First-principles data

r2SCAN+rVV10 gives Ca5SnTe6 in C2/m an electric field gradient Vzz at Sn of -0.085 ×10²¹ V/m² and an asymmetry parameter η of the Sn EFG tensor of 0.83.
r2SCAN+rVV10 predicts that CaNi3 in R-3m has a heat of formation of -0.10 eV atom⁻¹.
When CoSb3 (Im-3) is measured, the volume is 23.05 Å³/atom (diffraction). PBEsol, at 300 K with vibrations, on the crystal relaxed again in that gives CoSb3 in Im-3 an atomic volume of 22.9 A^3/atom.
r2SCAN+rVV10 predicts that monoclinic C40H26K2O8 in C2/c has a calculated smallest direct gap of 2.75 eV.
Measurements on AlNb4C3 (P63/mmc) find a = 3.13, c = 24.12 Å. r2SCAN+D4 gives AlNb4C3 MAX phase a unit cell dimension a of 3.136 Å and a length of lattice vector c of 24.222 Å.
DFT (r2SCAN) predicts that LiRh2Be2 in P4/mbm has a R at λ = 450 nm of 49 %, a R at λ = 550 nm of 47 %, a R at λ = 633 nm of 49 % and a R at λ = 650 nm of 51 %.
r2SCAN+U gives orthorhombic Co3ZnF8 in C222 a B/G of 2.55, a speed of sound (longitudinal) of 4.63 km s⁻¹, a shear-wave speed cs of 2.35 km s⁻¹, a mean sound velocity vm of 2.63 km s⁻¹, a Debye temp. of 333 K and an amorphous limit of the lattice thermal conductivity of 0.93 W m⁻¹ K⁻¹.
r2SCAN+U and HSE06 gives trigonal IrNiAgF6 in P-31c a wavenumber of the most intense infrared band of 468 cm^-1, an integrated IR intensity (strongest peak) of 646 km/mol, an infrared intensity sum of 1619 km/mol and a highest polar LO phonon frequency of 538 cm^-1.
DFT (r2SCAN) gives the (0001) surface plane of hexagonal NiY2As2 in P6_3/mmc (outermost layer half a plane of Y, subsurface NiAs) a workfunction of 2.24 eV.
DFT (r2SCAN) gives orthorhombic ZnFe2Sc6 in Immm a mean-field estimate of the ordering temperature of 935 K, a Curie–Weiss temperature of 927 K and a magnon bandwidth of 399 meV.
DFT (r2SCAN) gives tetragonal SnGa6Zn2 in P4/mmm a resistivity × MFP, worst axis of 10.2 ×10⁻¹⁶ Ω m².
DFT (r2SCAN) gives rhombohedral Mo3TaO8 in R-3 (at the lattice parameters of TaRu3O8) a density of states within about 0.4 eV of the Fermi energy of 0.228 states/eV per atom and a spin polarization around the Fermi energy of 93.08 %.
DFT (r2SCAN) gives orthorhombic NbW2TiSi4 in Pmm2 an atomic volume of 14.9 A^3/atom.
DFT (r2SCAN) gives Cu5SiSb in P4/mmm a D(EF) with spin-orbit interaction of 0.23 per eV per atom.
r2SCAN+rVV10 gives GaAs in P42/mnm (at 600 K) a κL along a in a single 100 nm grain of 5.0 W m⁻¹ K⁻¹, an intragrain lattice thermal conductivity along b for a grain size of 100 nm of 5.0 W m⁻¹ K⁻¹ and a lattice thermal conductivity along the c axis within a single 100 nm grain of 7.6 W m⁻¹ K⁻¹.
r2SCAN with HSE06 band edges predicts that a N_O center in triclinic AgBi3O10P2 in P1 (1a site (0.21, 0.51, 0.73), in equilibrium with the host's decomposition products) (remark: further charges may be stable) has a formation energy at the VBM for charge state 0 of 4.69 eV and a formation energy at the VBM for charge state -1 of 5.91 eV.